CaCuP2O7 (P2_1/c)
functional: DFT-r2SCAN
remark: without LO-TO splitting
highest zone-center phonon frequency: 1200 cm-1

Zn2SnGeN4 (I-4)
functional: DFT-r2SCAN
remark: without LO-TO splitting
highest zone-center phonon frequency: 720 cm-1

CaIrO3-type Al2O3 (Cmcm)
functional: DFT-r2SCAN
remark: without LO-TO splitting
highest zone-center phonon frequency: 783 cm-1
experiment: Al2O3 (corundum, R-3c): highest zone-centre phonon = 751 cm⁻¹ (ceramic, Raman backscattering)

InSnCrH6 (P-6m2)
functional: r²SCAN+rVV10
remark: without LO-TO splitting
highest zone-center phonon frequency: 1623 cm-1

TlGaF4 (P4/mmm)
functional: PET-MAD-S 1.6 (machine-learned potential)
remark: without LO-TO splitting
highest zone-center phonon frequency: 561 cm-1

IrCuZnAl (I-4m2), on the lattice of IrCuZnGa
functional: DFT-HSE06
remark: without LO-TO splitting
highest zone-center phonon frequency: 296 cm-1

Nb2CS MAX phase
functional: DFT-r2SCAN
remark: without LO-TO splitting
highest zone-center phonon frequency: 643 cm-1

rock-salt indium nitride, +6.75% shear strain between [110] and [001]
functional: DFT-r2SCAN
remark: without LO-TO splitting
highest zone-center phonon frequency: 282 cm-1
experiment: InN (F-43m): highest zone-centre phonon = 457 cm⁻¹ (film, Raman scattering)

RuPb (Pm-3m)
functional: PET-OMat-S (machine-learned potential)
remark: without LO-TO splitting
highest zone-center phonon frequency: 130 cm-1

C5H4O4 (Cmcm)
functional: r²SCAN+rVV10
remark: without LO-TO splitting
highest zone-center phonon frequency: 3240 cm-1

CaZn2Sn (Fm-3m)
functional: DFT-HSE06
remark: without LO-TO splitting
highest zone-center phonon frequency: 183 cm-1

FeB (P-6m2), +2.25% biaxial strain in the (11-20) plane
functional: DFT-HSE06
remark: without LO-TO splitting
highest zone-center phonon frequency: 604 cm-1